Calculations on Ta2Ge3 [C2/m] with r²SCAN yield an atomic volume of 16.5 Å³/atom.
Calculations on BaSrMg [Imma] with r²SCAN yield an atomic volume of 48.0 Å³/atom.
With PBEsol, we obtain for tetragonal CuGeP2 [I-42d] an atomic volume of 18.4 Å³/atom.
With r²SCAN, we obtain for orthorhombic Ti8C2N5 [Immm] an atomic volume of 10.2 Å³/atom.
With r²SCAN, we obtain for orthorhombic Zr6NiN4 [Cmcm] an atomic volume of 13.9 Å³/atom.
Calculations on tetragonal Mg2SrSb2 [I4/mmm] with PBEsol yield an atomic volume of 28.6 Å³/atom. When Mg2SrSb2 (P-3m1) is measured, the volume is 29.96 Å³/atom (diffraction).
Calculations on orthorhombic Cu5AgPt4 [Pmmm] with r²SCAN yield an atomic volume of 13.7 Å³/atom.
With LDA, we obtain for tetragonal Fe2USi2 [I4/mmm] (+2.25% isotropic strain within the (001) plane) (remark: doubtful) an atomic volume of 14.1 Å³/atom.
With r²SCAN, we obtain for orthorhombic InAu8Ag4 [Pmm2] an atomic volume of 18.6 Å³/atom.
With PET-MAD-S 1.6 (machine-learned potential), we obtain for tetragonal In2Pt12ZrHf [I4/mmm] (+1.5% isotropic strain within the (110) plane) an atomic volume of 16.5 Å³/atom.
Calculations on ScHfO2 [P63/mmc] with HSE06 yield an atomic volume of 11.3 Å³/atom.
Calculations on orthorhombic CdTmCsTe3 [Cmcm] with LDA yield an atomic volume of 33.9 Å³/atom. Experiment gives it a volume of 36.54 Å³/atom (293 K, diffraction).
Calculations on monoclinic Cu2Ba4O7 [C2/m] with r2SCAN+U yield an atomic volume of 18.2 Å³/atom.
With r²SCAN, we obtain for MnPd8Au2 [C2/m] an atomic volume of 15.4 Å³/atom.
Calculations on Nd4Au5Zn3 [Pm] with r²SCAN yield an atomic volume of 22.0 Å³/atom.
With r2SCAN+rVV10, we obtain for monoclinic RbCdI3·H2O [Cc] an atomic volume of 29.4 Å³/atom.
With r²SCAN, we obtain for tetragonal KCsH2I4 [I422] (P = 1 GPa) an atomic volume of 36.1 Å³/atom.
With MS1, we obtain for cubic Cu3Ge [Pm-3m] an atomic volume of 12.2 Å³/atom.
Calculations on hexagonal Sn3Pd2RhLa3 [P-62m] with r²SCAN yield an atomic volume of 23.7 Å³/atom.
With r²SCAN, we obtain for trigonal HfLi2N2 [P-3m1] an atomic volume of 9.8 Å³/atom.
Calculations on Cs2ZnI4 [P21/m] with PBEsol yield an atomic volume of 45.2 Å³/atom.
Calculations on orthorhombic SnAlInLa [Pmmm] with r²SCAN yield an atomic volume of 25.6 Å³/atom.
Calculations on tetragonal HfSc2MgO [P4/mmm] with MACE-MPA-0 (machine-learned potential) yield an atomic volume of 18.4 Å³/atom.
Calculations on orthorhombic Sn3Ge2 [Imm2] (P = 2 GPa) with PET-OMat-S (machine-learned potential) yield an atomic volume of 30.0 Å³/atom.
Calculations on orthorhombic SnHgCu2Te2Se2 [Fmm2] with MACE-MPA-0 (machine-learned potential) yield an atomic volume of 28.4 Å³/atom.
Calculations on monoclinic Bi4CsTe6 [C2/m] with r²SCAN yield an atomic volume of 38.3 Å³/atom. As measured, it has a volume of 36.49 Å³/atom (293 K, diffraction).
With r²SCAN, we obtain for Mg3Ag2Zn [Cmmm] an atomic volume of 17.8 Å³/atom.
With r²SCAN, we obtain for trigonal GaCdIO6 [P-31c] an atomic volume of 12.1 Å³/atom.
With HSE12s, we obtain for orthorhombic AlNb [Pnma] an atomic volume of 16.6 Å³/atom.
With r²SCAN, we obtain for orthorhombic Cu2Pt3Mg [Cmmm] an atomic volume of 14.1 Å³/atom.
Calculations on cubic Rb3SbSe4 [I-43m] with r²SCAN yield an atomic volume of 36.3 Å³/atom.
With SevenNet-l3i5 (machine-learned potential), we obtain for tetragonal AlFe2BiO6 [P4/mmm] an atomic volume of 11.8 Å³/atom.